We ran RPBE on NiTi₂ in P3̄m1 and found that its volume is 15.5 Å³ per atom. As measured, NiTi2 (Fd-3m) has a volume of 14.94 Å³/atom (diffraction). When CoGaS₃ in Cmc2₁ is calculated with r2SCAN+rVV10, the volume is 17.4 Å³ per atom. When MnPt(CN)2 in I-4m2 is calculated with r2SCAN meta-GGA, the volume is 13.5 Å³ per atom. We ran r2SCAN meta-GGA on BaPd₂As₂ in I4/mmm and found that its volume is 21.2 Å³ per atom.